First-principles data

[PBEsol] Sr₂MgAl₃ (Cm, #8): density of states within about 0.2 eV of the Fermi level = 0.500 states/eV per atom, shear modulus (Hill average) = 26.67 GPa, Young's modulus (Hill average) = 65.73 GPa, Poisson's ratio (Hill average) = 0.232, longitudinal speed of sound in a polycrystal = 5.065 km/s, transverse speed of sound in a polycrystal = 2.991 km/s
[r2SCAN] ScAu₄Zn₂Al (R3̄m, #166): unscreened plasma energy of free electrons = 6.55 eV, least unscreened plasma energy over polarisations = 6.41 eV, lowest plasmon = 11.83 eV, plasmonic quality −ε1/ε2 at 633 nm = 0.74, sunlight absorbed by an opaque piece = 26 %, daylight through a 10 nm film = 26 %
[r2SCANh] rosiaite-type calcium metaantimonate: computed band gap = 4.68 eV [lab value: band gap = 5.0 eV (powder, optical)]
[HSEsol] Cs₂SnHgCl₆ (R3̄, #148), in the unit cell of Cs₂SnHgBr₆: computed smallest direct gap = 2.312 eV
[r2SCAN+rVV10] La₂Sn₃Bi₃ (Pmmm, #47), 119Sn Mössbauer effect: mean isomer shift against CaSnO3 or SnO2 = 2.57 mm/s
[r2SCAN with HSE06 band edges] RbZn4(BO3)3 (P2/c), Zn vacancy, site 4g at 0.49 0.15 0.12 (remark: further charges may be stable): transition level above valence band (-1/-2) = 2.47 eV, transition level below conduction band (-1/-2) = 2.29 eV
[r2SCAN] CaPt₅As (R3̄, #148): unscreened plasma energy of free electrons = 2.29 eV, plasmonic quality −ε1/ε2 at 633 nm = 0.07, sunlight absorbed by an opaque piece = 39 %, daylight through a 10 nm film = 19 %, width of hyperbolic range = 0.00 eV, mean interband ε2 from 800 to 2500 nm = 49
[r2SCAN+rVV10] KMnSbSe3 (P21/m): electrons per atom (filled shells, K 3p) = 6.0, band centre from the valence band top (filled shells, K 3p) = -13.63 eV, electrons per atom (filled shells, Mn 3d) = 5.4, band centre from the valence band top (filled shells, Mn 3d) = -2.50 eV, electrons per atom (filled shells, Sb 5s) = 1.9, band centre from the valence band top (filled shells, Sb 5s) = -7.98 eV
[r2SCAN] ScPtCu₂ (Pmmn, #59): bulk modulus = 143 GPa
[r2SCAN+U] SrCeVO₄ (I4mm, #107): energy above hull = 7 meV/atom, density = 6.07 g/cm³
[PBEsol] SrCaFe₂As₃P (Pm, #6): computed band gap = 0.00 eV
[r2SCAN] NbCo (Pnma, #62): density of states within about 0.2 eV of the Fermi level = 0.605 states/eV per atom
[r2SCAN] Al₀.₆Ta₀.₄O₁.₉/monolayer MoS₂ interface (remark: a learned potential made the glass; this method failed its lab check): insulator density = 4.990 g/cm³, insulator's optical permittivity = 3.123
[r2SCAN] Y3NS2 (P-3m1): daylight through a 10 nm film = 85 %, width of hyperbolic range = 0.00 eV, mean interband ε2 from 800 to 2500 nm = 18
[r2SCAN] Fe₆PdCuAl₈ (R3m, #160): volume = 13.2 Å³ per atom
[HSE06] Fr₄NaCl₅ (R3̄m, #166): computed least direct gap = 5.47 eV, computed band gap with spin-orbit coupling = 5.32 eV, computed least direct gap with spin-orbit coupling = 5.39 eV
[r2SCAN] Dy₅Pd₂In₄ (Pbam, #55) (remark: metallic, and in good metals electrons carry most of the heat): bulk over shear modulus = 1.95, longitudinal sound speed = 3.66 km/s, transverse sound speed = 2.02 km/s, mean sound speed = 2.25 km/s, Debye temperature = 232 K, minimum lattice thermal conductivity = 0.51 W/(m K)
[r2SCAN+rVV10] a-Al₂₀.₆Si₁₆.₈O₅₈.₉N₃.₈ (remark: a learned potential made the glass; this method failed its lab check; its conductivities tend to be low): Allen-Feldman thermal conductivity at 300 K = 1.10 W/(m K), thermal diffusivity at 300 K = 0.534 mm²/s
[r2SCAN+rVV10] Ba₃WN₃ (P6₃/m, #176): reflectance (450 nm) = 28 %, reflectance (550 nm) = 22 %, reflectance (633 nm) = 20 %, reflectance (650 nm) = 20 %
[r2SCAN] Ca₃Sc (P4/mmm, #123): net magnetic moment = 0.00 μB per atom
[a dielectric-dependent hybrid + spin-orbit coupling] junction between PbTiO₃ and KTa₀.₅Nb₀.₅O₃ grown on PbTiO₃(001): hole barrier from the first layer into the second = 1.132 eV, computed first layer's gap = 2.467 eV, computed second layer's gap = 3.350 eV
[r2SCAN+rVV10 and r2SCAN] Cu₃NbTe₃Se (R3m, #160): electron Frohlich coupling = 0.109, electron polaron binding = 2.3 meV, electron polaron mass = 1.0 m_e, hole Frohlich coupling = 0.070, hole polaron binding = 1.4 meV, hole polaron mass = 0.40 m_e
[r2SCAN + spin-orbit coupling] Ba2HfSe4 (I4/mmm), electrons (remark: The undoped crystal's own electrons and holes change the coefficient by 10 μV/K or more up to 10¹⁸ per cm³ at 900 K, and the second set's often at heavier doping and lower temperature too. Those values hang on the gap, and on giving electrons and holes the same relaxation time. r2SCAN usually makes a gap too narrow. HSE06 gives these bands a gap of 1.12 eV): highest power factor over relaxation time (300 K) = 6.9 ×10¹⁰ W/(m K² s), highest power factor over relaxation time (600 K) = 13 ×10¹⁰ W/(m K² s), highest power factor over relaxation time (900 K) = 19 ×10¹⁰ W/(m K² s)
[r2SCAN] Pr₃Si₂O₈Cl (C2/c, #15): mean electron effective mass = 1.00 electron masses
[r2SCAN shifted to the HSE06 gap] K4InO3 (P-1): refractive index at 589 nm (at 12° from b) = 1.88, refractive index at 589 nm (at 42° from a) = 1.89, refractive index at 589 nm (at 27° from c) = 2.06
[r2SCAN+rVV10 with HSE06 band edges] lead(II) selenide (Cmcm, #63), Va_Se defect (remark: further charges may be stable): transition level above valence band (+2/0) = 0.85 eV, transition level below conduction band (+2/0) = 0.48 eV
[r2SCAN] Sn4PbSe5 (I4/m): volume = 27.8 Å³ per atom
[r2SCAN+rVV10] Mg₂InBi (P2₁/m, #11): permittivity at 633 nm (ε1) = 0.25, permittivity at 633 nm (ε2) = 36
[HSE06 + spin-orbit coupling] Ag₂HgSnSeS₃ (Cm, #8): undoped Seebeck coefficient (best conducting, 600 K) = -285 μV/K, undoped Seebeck coefficient (best conducting, 900 K) = -199 μV/K, undoped Seebeck coefficient (second, 600 K) = -575 μV/K, undoped Seebeck coefficient (second, 900 K) = -399 μV/K, undoped Seebeck coefficient (third, 600 K) = -606 μV/K, undoped Seebeck coefficient (third, 900 K) = -373 μV/K
[r2SCAN] ErNi₆Si₄ (P6̄m2, #187): density = 7.73 g/cm³, energy above competing phases = -2 meV/atom, states at Fermi level = 0.49 per eV per atom
[AM05] LaGaSn (P6/mmm, #191): volume = 25.9 Å³ per atom
[r2SCAN+rVV10 shifted to the HSE06 gap] Ba₂Ce₃S₈ (C2/m, #12): refractive index at long wavelengths = 2.39, electronic permittivity = 5.71, refractive index at 589 nm = 2.74, birefringence at long wavelengths = 0.176, birefringence at 589 nm = 0.335, onset of direct absorption at 1 per μm = 2.40 eV